Compound  Symmetry  Case  Method  Remark  Result  measured
molybdenum(VI) sulfide  P4/ncc  -  rVV10  -  highest zone-centre vibration of the computed cell 532.3 cm⁻¹  -
PbCd2Cl6  P-31m  -  r2SCAN+rVV10  -  electrons per atom (filled shells, Pb 6s) 2.0; band centre from the valence band top (filled shells, Pb 6s) -5.86 eV; electrons per atom (filled shells, Pb 6p) 1.2; electrons per atom (filled shells, Cd 4d) 10; band centre from the valence band top (filled shells, Cd 4d) -6.90 eV; electrons per atom (filled shells, Cl 3p) 5.6  -
HfV3P2  I4mm  -  HSE06 hybrid DFT  without LO-TO splitting  highest zone-center phonon 445 cm-1  -
CaLaRh2  P4/mmm  Va_La^{×}, pure-element reservoirs, 32-atom supercell  r2SCAN meta-GGA  -  formation energy 3.89 eV  -
Ag2Cr2SbS6  C2/m  -  r2SCAN meta-GGA  without LO-TO splitting  highest zone-center phonon 391 cm-1  -
orthorhombic TaNi3  -  uniaxially strained by -2% along [100]  EAM (force field)  -  volume 11.8 Å³/atom  unstrained TaNi3 (Pmmn): volume = 12.22 Å³/atom (diffraction)
Ti4NbCo3  Pmmm  -  r2SCAN meta-GGA  -  volume 14.2 Å³/atom  -
Ba2YInTe5  Cmc2_1  -  r2SCAN meta-GGA  -  density 5.54 g/cm³; energy above competing phases -1 meV/atom; cohesive energy 4.01 eV/atom  -
Hg3Zn4Te7  Cm  -  SevenNet-l3i5 (machine-learned potential)  -  formation energy -0.34 eV/atom  -
BaInGeF  P4/nmm  hole-type charge carriers  HSE06 with spin–orbit coupling  -  Seebeck coefficient at 900 K (doping 1e+18 per cm³) 14 μV/K; Seebeck coefficient at 900 K (doping 1e+19 per cm³) 14 μV/K; Seebeck coefficient at 900 K (doping 1e+21 per cm³) 29 μV/K  -
hexagonal CdS(10-10)/RbTmS2(10-14) stack, lattice match 4  -  -  r2SCAN+rVV10  -  work of separation 0.550 J/m²; shortest distance across 2.55 Å; interface dipole 1.26 eV  -
PbMoF6  I4/m  -  DFT-LDA  -  density of states within about 0.2 eV of the Fermi level 0.931 states/eV per atom; spin polarisation near the Fermi level 100 %; largest spin moment on one atom 1.576 μB; energy relative to the R-3m structure 92.76 meV/atom  -
Ti4GeC3 MAX phase  -  -  r2SCAN meta-GGA  -  plasma frequency 3.92 eV; rms Fermi velocity 4.64 ×10⁵ m/s; resistivity times mean free path 16.7 ×10⁻¹⁶ Ω m²; lowest plasma frequency 3.89 eV; highest plasma frequency 3.93 eV; resistivity times mean free path along best axis 16.7 ×10⁻¹⁶ Ω m²  -
ordered Mg0.25Cd0.75CO3  R-3  -  r2SCAN shifted to the HSE06 gap  -  refractive index at 589 nm (across c) 1.81; refractive index at 589 nm (along c) 1.61  -
germanium(II) bromide  P2_12_12_1  -  DFT-LDA  -  lowest optical phonon at the zone centre (negative if imaginary) 35.26 cm⁻¹  -
CoCr2Se3S  Cm  at a temperature of 300 K  r2SCAN meta-GGA  -  frequency below which heat is carried in 100 nm grains (50%) 71 cm-1; frequency below which heat is carried in 100 nm grains (90%) 144 cm-1  -
KMnBrCl2  P4/mmm  -  r2SCAN+U+rVV10  -  field gradient Vzz (K) 0.37 ×10²¹ V/m²; field gradient's asymmetry (K) 0.00; quadrupole coupling size (K) 0.535 MHz; highest NQR line (K) 0.268 MHz; field gradient Vzz (Mn) 1.73 ×10²¹ V/m²; field gradient's asymmetry (Mn) 0.00  -
ScInSe2  R-3m  Mg_Sc  a hydrogen-like model (on r2SCAN+rVV10's band mass)  a hydrogen-like estimate  defect's acceptor level, above the valence-band top 0.00 eV; defect's deepest level, from the nearer band edge 0.00 eV  -
FeOCl-type titanium nitride iodide  -  -  r2SCAN+rVV10 with HSE06 band edges  -  n type limit below conduction band -0.85 eV  -
Ca2AlTaO6  P2_1/c  -  revPBE+D3  -  formation energy -3.09 eV/atom  -
amorphous La50Zr50 oxynitride with 30% N  -  -  r2SCAN+rVV10  a learned potential made the glass  density 5.84 g/cm³  -
CuScSnSe3  Cmcm  -  r2SCAN meta-GGA  -  electron effective mass 0.58 m_e  -
LiCaUF8  I-4  -  r2SCAN+U  -  bulk over shear modulus 4.29; longitudinal sound speed 3.58 km/s; transverse sound speed 1.51 km/s; mean sound speed 1.71 km/s; Debye temperature 213 K; minimum lattice thermal conductivity 0.65 W/(m K)  -
perovskite erbium orthochromite  -  -  r2SCAN+U  -  nearest neighbours (Cr–O) 1.98 Å; nearest neighbours (Er–O) 2.20 Å  -